YIr2Zn (R3m) / DFT-HSE06 / V/N 18.9 Å³ per atom
La6MnSb15 (Imm2) / r2SCAN+rVV10 / V/N 30.0 Å³ per atom
SrMgSnSe4 (Fdd2) / MS2 / V/N 29.0 Å³ per atom [lab value: volume = 28.47 Å³/atom (293 K, diffraction)]
MgMnO4 (Cmcm) / r2SCAN+U / V/N 11.9 Å³ per atom
HfO2 (Pnma) / r2SCAN+D3(BJ)-ATM / V/N 11.5 Å³ per atom [lab value: HfO2 (P21/c): volume = 11.53 Å³/atom (diffraction)]
Cs2SnICl3 (I4mm) / r2SCAN+rVV10 / V/N 39.8 Å³ per atom
Nb12ZnAl3 (Pmmm) / DFT-r2SCAN / V/N 17.3 Å³ per atom
LaBi2O4Te (P4/mmm) / DFT-r2SCAN / V/N 20.1 Å³ per atom
Au2Ag2In (C2/m) / SevenNet-l3i5 (machine-learned potential) / V/N 18.9 Å³ per atom
RbPbPmCl6 (P-31c) / r2SCAN+rVV10 / V/N 34.5 Å³ per atom
Zr4N (Pm-3m) / WC / V/N 18.4 Å³ per atom
Mn8Ga (I4/mmm) / DFT-r2SCAN / V/N 10.9 Å³ per atom
Sc2CuGa8 (P4/mmm) / DFT-r2SCAN / V/N 16.7 Å³ per atom
C4H16As2N2O8 (P21/c) / r2SCAN+rVV10 / V/N 8.4 Å³ per atom [lab value: volume = 8.99 Å³/atom (293 K, diffraction)]
NiPd (R-3m) / DFT-r2SCAN / V/N 13.1 Å³ per atom
AuHfN (Pmmn) / DFT-r2SCAN / V/N 16.0 Å³ per atom